First-principles data

crystal  symmetry  system  method  remark  highest zone-center phonon frequency [cm⁻¹]  measured
orthorhombic ruthenium diboride  -  shear strain of +2.25% between the [001] and [100] directions  hybrid DFT (HSE06)  without LO-TO splitting  855  -
orthorhombic CaYAgSe₂S  Cmcm, no. 63  -  DFT (r2SCAN)  has imaginary modes; without LO-TO splitting  250  -
triclinic HgGaI₄  P1̄, no. 2  -  DFT (LDA)  without LO-TO splitting  246  -
TaZrMo2P4  Amm2  -  PET-OMat-S (machine-learned potential)  without LO-TO splitting  408  -
BaGdFe4O7  I-4  -  MACE-MPA-0 (machine-learned potential)  without LO-TO splitting  506  -
Sc2VZn  P4/mmm  -  DFT (PBEsol)  not the ground state; doubtful; without LO-TO splitting  253  -
monoclinic Sr₂MgAlIn₂  Cm, no. 8  uniaxial ε_[010] = +2.25%, ε⊥ = 0  PET-OMAD-S (machine-learned potential)  without LO-TO splitting  222  -
orthorhombic Ba₂La₄CuPtO₁₀  Cmmm, no. 65  -  DFT (r2SCAN)  without LO-TO splitting  698  -
Bi2Sn2Se5  P-3m1  -  r2SCAN+rVV10  without LO-TO splitting  176  -
Ni9GeSb2  P4/mmm  -  hybrid DFT (HSE06)  without LO-TO splitting  277  -
monoclinic C₆H₆Li₂O₆  C2/m, no. 12  -  r2SCAN+rVV10  without LO-TO splitting  3515  -
tetragonal Ta₅Cr  P4/mmm, no. 123  -  DFT (r2SCAN)  without LO-TO splitting  227  -
rhombohedral KNaLiAs  R3m, no. 160  -  DFT (PBEsol)  without LO-TO splitting  323  -
orthorhombic Al₅P₄As  Imm2, no. 44  -  DFT (PBEsol)  without LO-TO splitting  442  -
garnet-type CGGG  -  -  DFT (r2SCAN)  without LO-TO splitting  828  -
tetragonal In₄GaP₅  I4̄, no. 82  uniaxial ε_[100] = -4.5%, ε⊥ = 0  DFT (r2SCAN)  without LO-TO splitting  379  -
monoclinic In₄AlGaP₂As₄  Cm, no. 8  (001) biaxial strain, ε = -1.5%  DFT (r2SCAN)  without LO-TO splitting  367  -
cubic boron monoarsenide  F4̄3m, no. 216  -  HSE06+D3  without LO-TO splitting  739  highest zone-centre phonon = 697.7 cm⁻¹ (zinc blende, single crystal, Raman spectroscopy)
tetragonal Fe₄Co₅  I4/mmm, no. 139  -  EAM (force field)  without LO-TO splitting  293  -
tetragonal Zr₂Ni₂AlBi  I4̄2d, no. 122  -  DFT (r2SCAN)  without LO-TO splitting  325  -
tetragonal La₂TiN₂Te₂  I4/mmm, no. 139  -  PET-OMAD-S (machine-learned potential)  without LO-TO splitting  403  -
orthorhombic SnO (tin(II) oxide)  Pmn2₁, no. 31  -  r2SCAN+rVV10  without LO-TO splitting  518  -
orthorhombic KCuThS₃  Cmcm, no. 63  -  DFT (r2SCAN)  without LO-TO splitting  334  -
tetragonal Tl₂HgSiSe₄  I4̄2m, no. 121  (100) biaxial strain, ε = -1.5%  hybrid DFT (HSE06)  without LO-TO splitting  409  -